Simulation summary

crystal  space group  case  theory  volume [Å³/atom]  lab value
Sr6Y3Cu8FeO22  P2/m  -  r²SCAN+U  12.2  -
MoPt5Cu4  P4/mmm, tetragonal  +1% biaxial strain in the (001) plane  GGA-PBEsol  13.7  -
Hg5S2SeTe2  R3m  -  r²SCAN  30.4  -
Ti2Pt9Ga  P4/mmm  -  r²SCAN  15.0  -
LiLa2ScS5  Cmc2_1, orthorhombic  -  r²SCAN  21.5  -
MnCo3Al2  P-3m1, trigonal  -  GGA-PBEsol  11.2  -
VRh6Sn  P4/mmm, tetragonal  -  r²SCAN  14.3  -
Fe2Cr3O12  P-1, triclinic  -  r²SCAN+U  13.7  -
Zr2In  C2/m, monoclinic  -  r²SCAN  22.7  -
AgGaSTe  Cc, monoclinic  -  PET-MAD-S 1.6 (machine-learned potential)  25.8  -
MgAl2Se4  I-4, tetragonal  -  GGA-PBEsol  25.0  -
ReNi2  Cmcm  -  r²SCAN  11.8  -
YRuIrGa2  I-4m2, tetragonal  -  r²SCAN  17.8  -
Cu5S4Te  I-4  -  MACE-MPA-0 (machine-learned potential)  19.2  -
Tl8HgS4  R-3m  -  r²SCAN+rVV10  31.6  -
LuPt5As  P4/mmm, tetragonal  -  PET-MAD-S 1.6 (machine-learned potential)  16.8  -
MgTe2O5  Pbcn, orthorhombic  -  HSE06+D3  14.0  volume = 14.44 Å³/atom (295 K, diffraction)
HfZrSbAs  P-3m1, trigonal  -  r²SCAN  22.0  -
SrCuScS3  Cmcm  -  r²SCAN  20.1  -
Sc6IrAg5  Cmmm, orthorhombic  -  GGA-PBEsol  18.8  -
Ra2OsO5(OH)  Cm  -  r²SCAN  15.5  -
La4Sb3N  I-42d, tetragonal  -  r²SCAN+rVV10  31.2  -
Co2NiCu3Sn6  R-3  at 16 GPa  HSE  15.7  -
HfRhAu  I4mm, tetragonal  -  r²SCAN  17.2  -
CaPb2SnTe4  P2/m, monoclinic  -  r²SCAN  33.8  -
CdZn4S3Te2  R3m, rhombohedral  at 2 GPa  GGA-PBEsol  22.9  -
SrLa2Se4  Cmcm, orthorhombic  -  r²SCAN+rVV10  31.2  -
ZnAlPS  R3m  -  PET-OMat-S (machine-learned potential)  20.5  -
2H-SnS2  P-3m1  -  r²SCAN  24.4  -
Cu2MoO4  Fd-3m, cubic  -  r²SCAN  11.3  -
MgGa2I8  C2/m  -  r²SCAN+rVV10  39.2  -
Ga2AlP3  Cmc2_1, orthorhombic  -  GGA-PBEsol  20.2  -